Simulation summary

| formula | symmetry | system | theory | result | expt. |
|---|---|---|---|---|---|
| CaAuHg3 | I4mm | in the CaAuZn3 lattice | r²SCAN | lowest optical phonon at the zone centre (negative if imaginary) -30.15 cm⁻¹ | - |
| NbNiP2 | Pnma | - | r²SCAN | width of the hyperbolic range of photon energy 0.00 eV; chroma C* 3; lightness L* 74.5; redness a* 0.00; yellowness b* 3; least plasma energy over polarisations 2.45 eV | - |
| (210) cubic zirconium oxide sulfide surface | - | top layer O, then O and S | r²SCAN | outer atoms move out from slab middle (O) -0.14 Å | - |
| TiV2Mo2 | Cmcm | - | r²SCAN | elastic constant (C55) 85.6 GPa; elastic constant (C66) 36.7 GPa | - |
| Sr3Fe2O5 | Immm | at 4 GPa | SevenNet-l3i5 (machine-learned potential) | lowest optical phonon at the zone centre (negative if imaginary) 66.82 cm⁻¹ | - |
| NbO (niobium(II) oxide) | Pm-3m | - | r²SCAN | colour CIELAB (L*) 81; colour CIELAB (a*) -8; colour CIELAB (b*) 7; colour CIELAB (C*) 11 | - |
| SrAu3Ge | P4/nmm | - | r²SCAN | colour CIELAB (L*) 82; colour CIELAB (a*) -2; colour CIELAB (b*) 7; colour CIELAB (C*) 7 | - |
| Mo2C | Pbcn | - | RPBE | lattice constant a 4.763 Å; lattice constant b 6.087 Å; lattice constant c 5.245 Å | a = 4.733, b = 6.029, c = 5.205 Å (orthorhombic beta phase, 300 K, Pbcn setting, powder XRD, on the paper's own axes) |
| elpasolite Cs2LiGdBr6 | - | - | r2SCAN+SOC | orbital moments (spins along a, Gd) 0.016 μB | - |
| Sc6BiAs3P2 | C2/m | - | r²SCAN | states at the Fermi level 0.14 per eV per atom | - |
| Cu2HgBeO5 | P2 | - | r2SCAN+rVV10 | volume 10.1 Å³/atom | - |
| Na3CrO4 | Pnma | - | r2SCAN+U | volume 14.8 Å³/atom | - |
| film of ZnIn2Te4(100) [I-4] on BP(100) [F-43m] | - | - | r2SCAN+rVV10 | shortest distance across 2.21 Å; interface dipole -0.126 eV | - |
| NaFeS3 | R-3 | -1% biaxial strain in the (0001) plane | PBEsol | lowest optical phonon at the zone centre (negative if imaginary) 47.62 cm⁻¹ | - |
| (100) GeV2O7 surface | Pa-3 | - | r²SCAN | surface ionization energy 8.83 eV | - |
| PdPtAg2 | P63/mmc | - | r²SCAN | nearest neighbours (Ag–Ag) 2.80 Å; nearest neighbours (Pd–Pd) 2.80 Å; nearest neighbours (Pt–Pt) 2.80 Å | - |